Computed values

| Compound | Space group | System | Method | Remark | Result | experimental value |
|---|---|---|---|---|---|---|
| non-crystalline Si-B-H (33 at.% B and 21 at.% H, balance Si, density 2.183 g/cm³) | - | - | r2SCAN+rVV10 | a learned potential made the glass; this method failed its lab check; its conductivities tend to be low | thermal conductivity at 600 K from Allen-Feldman theory 0.644 W m⁻¹ K⁻¹ | - |
| non-crystalline Ge0.22Te0.156Se0.624 | - | - | HSE06 | a learned potential made the glass | theoretical Eg excluding tail states 2.052 eV | - |
| tetragonal intermetallic Ru4AuAl5 | P4/mmm, no. 123 | - | r2SCAN | - | unscreened Drude plasma frequency ħω_p 5.79 eV; unscreened plasma energy (minimum over polarisation directions) 4.56 eV; lowest plasmon frequency 22.30 eV; absorptance averaged over the solar spectrum in the opaque limit 41 %; daylight transmission at 10 nm thickness 37 %; hyperbolic spectral bandwidth Δ(ħω) 0.00 eV | - |
| tetragonal intermetallic NbWRhIr | I-4m2, no. 119 | - | r2SCAN | - | N(EF) 0.67 per eV per atom | - |
| K2ThTeO6 | Fm-3m | - | r2SCAN | - | phonon free energy at 50 K 56 meV/atom; phonon free energy at 100 K 54 meV/atom; phonon free energy at 200 K 42 meV/atom; phonon free energy at 298 K 22 meV/atom; phonon free energy at 600 K -79 meV/atom; phonon free energy at 1000 K -269 meV/atom | - |
| trigonal intermetallic Zr2In9 | P-3m1, no. 164 | - | r2SCAN | - | 450 nm reflectance 61 %; 550 nm reflectance 65 %; 633 nm reflectance 65 %; 650 nm reflectance 65 % | - |
| tetragonal intermetallic Co2ZnGa | P4/mmm, no. 123 | - | r2SCAN | - | real relative permittivity (n² − k²) at 633 nm 0.63; absorptive part ε2 of the complex permittivity for 633 nm light 21 | - |
| non-crystalline Zn0.47In0.39Sn0.14O1.33 | - | - | r2SCAN+rVV10 | a learned potential made the glass | mass density (ρ) 6.349 g/cm³; modulus of elasticity in tension 106.758 GPa; mean coordination of the cations 4.996; mean bond length ⟨d⟩ 2.075 angstrom; energy of formation ΔEf -1.685 eV per atom | - |
| Hf18Mo8B3 | C2/m | - | r2SCAN | - | modulus of elasticity in shear 65 GPa; modulus of elasticity in tension 170 GPa | - |
| Pd6AuIn2 | C2/m | - | r2SCAN | elastically unstable | elastic stiffness C11 243 GPa; elastic stiffness C12 118 GPa; elastic stiffness C13 113 GPa; elastic stiffness C22 249 GPa; elastic stiffness C23 98.6 GPa; elastic stiffness C33 259 GPa | - |
| orthorhombic lithium niobium chloride Li2NbCl6 | Pnnm, no. 58 | - | r2SCAN shifted to the HSE06 gap | - | refractive index for 589 nm light polarised parallel to the a-axis 1.90; index of refraction for b-polarized light (589 nm) 1.94; refractive index for 589 nm light polarised parallel to the c-axis 1.91 | - |
| rhombohedral GeSe | R-3m, no. 166 | - | r2SCAN+rVV10 | - | atomic volume 23.7 Å³ per atom | GeSe (Pnma): volume = 22.57 Å³/atom (diffraction) |
| orthorhombic RuAsP | Pmn2_1, no. 31 | missing ruthenium atom (v_Ru) | r2SCAN with HSE06 band edges | further charges may be stable | no. of unpaired e⁻ (charge 0) 0.00; no. of unpaired e⁻ (charge -1) 1 | - |
| Ta2PtAl | P4mm | - | r2SCAN | - | atomic volume 16.3 Å³ per atom | - |
| monoclinic intermetallic Ba3Pt4Ga2 | C2/m, no. 12 | - | r2SCAN | - | product of resistivity and electron mean free path along the least favourable axis 60.5 ×10⁻¹⁶ Ω m² | - |
| monoclinic BaNa4Si2Se6 | C2, no. 5 | - | r2SCAN+rVV10 shifted to the HSE06 gap | - | n(589 nm, E ⊥ ab) 2.21; refractive index for 589 nm light polarised parallel to the a-axis 2.33; index of refraction for b-polarized light (589 nm) 2.34 | - |
| tetragonal intermetallic Nb2Fe | I4_1/amd, no. 141 | - | r2SCAN | - | magnetization M 0.76 μB per atom | - |
| Hf6CN | P-31c | - | r2SCAN | - | ε2^inter(3 eV) 11; ε2^inter(5 eV) 6.6 | - |
| tetragonal barium magnesium zinc silicide BaMg2ZnSi | I4mm, no. 107 | - | r2SCAN | - | real relative permittivity (n² − k²) at 633 nm -1.7; absorptive part ε2 of the complex permittivity for 633 nm light 23 | - |
| orthorhombic calcium zinc silicide Ca2Zn5Si | Amm2, no. 38 | (1 1 3)-oriented surface | r2SCAN | - | γ_surf 0.97 J m-2 | - |
| monoclinic SbS2 | C2/m, no. 12 | holes | HSE06 + SOC | - | S at carrier concentration 1e+18 cm⁻³ and T = 300 K 562 uV/K; S at carrier concentration 1e+19 cm⁻³ and T = 300 K 369 uV/K; S at carrier concentration 1e+20 cm⁻³ and T = 300 K 211 uV/K; S at carrier concentration 1e+21 cm⁻³ and T = 300 K 94 uV/K | - |
| tetragonal intermetallic Co2Ga | I4/mmm, no. 139 | - | r2SCAN | - | closest Co–Co contact distance 2.41 angstrom; Co–Ga nearest-neighbor distance 2.52 angstrom | - |
| orthorhombic silver hafnium fluoride AgHfF5 | Immm, no. 71 | electrons | HSE06 + SOC | - | S at carrier concentration 1e+18 cm⁻³ and T = 300 K -435 uV/K; S at carrier concentration 1e+19 cm⁻³ and T = 300 K -242 uV/K; S at carrier concentration 1e+20 cm⁻³ and T = 300 K -85 uV/K | - |
| SnS1.256O0.744 | P-3m1 | random alloy | r2SCAN+rVV10 | The cell didn't keep the structure that is given, since its atoms lie 0.36 Å (rms) from their sites, so its values are those of a distorted form | E_f -0.91 eV per atom | - |